Calculated properties

At the r²SCAN level, trigonal SrMg2As2 (space group P-3m1, no. 164) shows a volume per atom of 25.0 A^3/atom. According to r²SCAN, tetragonal Cu6TaO8 (space group I422, no. 97) has a volume per atom of 12.7 A^3/atom. According to r²SCAN, tetragonal Zn2InAsN4 (space group I-4, no. 82) has a volume per atom of 12.4 A^3/atom. According to MACE-MPA-0 (machine-learned potential), tetragonal Lu6Pb3O2 (space group I4/mmm, no. 139) has a volume per atom of 23.7 A^3/atom. According to AM05, Zr2RuIn (space group P4/mmm) has a volume per atom of 19.5 A^3/atom. At the PET-OMAD-S (machine-learned potential) level, monoclinic MgV2S6 (space group C2/m, no. 12) shows a volume per atom of 22.4 A^3/atom. At the r²SCAN+rVV10 level, orthorhombic ZnSb2 (space group Pna21, no. 33) shows a volume per atom of 30.6 A^3/atom. According to r²SCAN+D3(BJ), SiNH6F (space group R3m) (at 1 GPa) has a volume per atom of 9.2 A^3/atom. According to r²SCAN, tetragonal BaZn6Ge2 (space group P4/mmm, no. 123) has a volume per atom of 18.6 A^3/atom. At the r²SCAN level, Ti3TlN (space group Pm-3m) shows a volume per atom of 14.9 A^3/atom. According to GGA-PBEsol, CuAuBi2Te6 (space group Cm) (+1.6% uniaxial strain along [001]) has a volume per atom of 32.6 A^3/atom. At the r²SCAN+rVV10 level, AuAlTe2 (space group Ibam) shows a volume per atom of 29.3 A^3/atom. At the PET-MAD-S 1.6 (machine-learned potential) level, orthorhombic HfTa5Mo6 (space group Immm, no. 71) shows a volume per atom of 17.0 A^3/atom. At the r²SCAN level, HgAsP (space group P1) shows a volume per atom of 24.0 A^3/atom. At the r²SCAN level, trigonal Ni2AuCuSn4 (space group P-3m1, no. 164) shows a volume per atom of 18.6 A^3/atom. When C20H12N2O2 (P-1) is measured, the volume is 9.65 Å³/atom (diffraction). At the r²SCAN+rVV10 level, C20H12N2O2 (space group P-1) shows a volume per atom of 9.2 A^3/atom. Experimentally, Y2Si2O7 (C2/m) has a volume of 12.92 Å³/atom (280 K, diffraction). According to r²SCAN+rVV10, beta-Y2Si2O7 has a volume per atom of 12.9 A^3/atom. According to r²SCAN, tetragonal Y2Cu (space group I4/mmm, no. 139) has a volume per atom of 25.4 A^3/atom. According to GGA-PBEsol, rhombohedral CaGeF6 (space group R-3m, no. 166) has a volume per atom of 11.6 A^3/atom. According to r²SCAN, orthorhombic Ca2InGe (space group Amm2, no. 38) has a volume per atom of 27.8 A^3/atom. At the r²SCAN level, orthorhombic La4N2S3 (space group Pnnm, no. 58) shows a volume per atom of 23.9 A^3/atom. According to r²SCAN+rVV10, rhombohedral CsNdS2 (space group R-3m, no. 166) has a volume per atom of 30.9 A^3/atom. At the r²SCAN level, orthorhombic ordered Cd0.5Hg0.25Zn0.25Te0.5Se0.25S0.25 (space group Pmm2, no. 25) shows a volume per atom of 29.3 A^3/atom. According to r²SCAN, HfZn7 (space group Fm-3m) has a volume per atom of 15.7 A^3/atom.